Computed values

r²SCAN+U run on CsFeAsF6 (C2) finished: Curie Weiss temperature = -0.75 K
r2SCAN meta-GGA run on BaCu3O4 (No. 65) finished: Curie Weiss temperature = -188 K
r²SCAN+rVV10 run on C8H18MnN16O6 (No. 2) finished: Curie Weiss temperature = -0.39 K
r2SCAN meta-GGA run on Ca2FeVO6 (P21/c) finished: Curie Weiss temperature = -232 K
r²SCAN+U run on F12K2Ni3Pd (No. 166) finished: Curie Weiss temperature = -32 K
r²SCAN+U run on BaCr2O4 (No. 59) finished: Curie Weiss temperature = -126 K
r2SCAN meta-GGA run on BiKMn (No. 129) finished: Curie Weiss temperature = -1150 K, magnon bandwidth = 82 meV
r2SCAN meta-GGA run on Ca2Ir2Mg (No. 71) finished: Curie Weiss temperature = 168 K
r²SCAN+U run on F5MoZn (No. 15) finished: Curie Weiss temperature = 0.53 K
r2SCAN meta-GGA run on LiO6OsY2 (No. 14) finished: Curie Weiss temperature = -115 K
r2SCAN meta-GGA run on LuCrPoO6 (P-31c) finished: Curie Weiss temperature = -522 K
r²SCAN+U run on CrLi4O4 (No. 63) finished: Curie Weiss temperature = 0.41 K
r²SCAN+U run on β-Cu2O7P2 finished: Curie Weiss temperature = -47 K; vs experimental value: Cu2O7P2 (C2/c): Curie-Weiss temperature -61 K (from the magnetic susceptibility, on a powder)
r²SCAN+rVV10 run on AgB2F8 (No. 12) finished: Curie Weiss temperature = 2.1 K
r2SCAN meta-GGA run on hexagonal Mn5Si3 (No. 193) finished: Curie Weiss temperature = 1120 K; vs experimental value: Curie-Weiss temperature -9.1 K (hexagonal)
r2SCAN meta-GGA run on CoCrIrW (No. 47) finished: Curie Weiss temperature = 434 K
r²SCAN+U run on Rb2Co(SO4)2·6H2O Tutton's salt finished: Curie Weiss temperature = 0.048 K
r²SCAN+U run on iron ludwigite (BFe3O5) (No. 55) finished: Curie Weiss temperature = -187 K
r²SCAN+U run on CaF6NiZn (No. 102) finished: Curie Weiss temperature = -1.8 K
r2SCAN meta-GGA run on FeMgP2Ru (No. 119) (remark: The state that began with all its spins parallel has lost its moments, and lies 21 meV per spin above this order in r2SCAN, which is far less than parallel spins do in the model. So its spins don't follow the model, and none of these values can be relied on) finished: Curie Weiss temperature = -278 K
r²SCAN+U run on corkite (Fe3H6O14PPbS) finished: Curie Weiss temperature = -392 K
r²SCAN+U run on Sr2Co3O8 (P-1) finished: Curie Weiss temperature = -18 K
r²SCAN+U run on Ba2FeAs2O6 (C2/m) finished: Curie Weiss temperature = 2.1 K
r²SCAN+U run on CaNiPdO4 (Imma) finished: Curie Weiss temperature = 5.8 K
r²SCAN+U run on CuLi2O7P2 (No. 15) finished: Curie Weiss temperature = -8.1 K
r2SCAN meta-GGA run on FeAl3 (Cmcm) (remark: The state that began with all its spins parallel has lost its moments, and lies 17 meV per spin above this order in r2SCAN, which is far less than parallel spins do in the model. So its spins don't follow the model, and none of these values can be relied on) finished: Curie Weiss temperature = -397 K, magnon bandwidth = 380 meV, slowest magnon speed = 65 km/s
r²SCAN+U run on In2CrF6 (P-1) finished: Curie Weiss temperature = -2.7 K
r2SCAN meta-GGA run on Ag2Ca2IrO6 (No. 12) finished: Curie Weiss temperature = -59 K
r²SCAN+rVV10 run on C2CuN2S2 (No. 2) finished: Curie Weiss temperature = -121 K
r²SCAN+U run on CoO6PtTe (No. 102) finished: Curie Weiss temperature = -51 K
r²SCAN+U+rVV10 run on Cl9Rb3Ti2 (No. 36) finished: Curie Weiss temperature = 9.5 K
r2SCAN meta-GGA run on InSc8Zn2 (No. 12) finished: Curie Weiss temperature = 10 K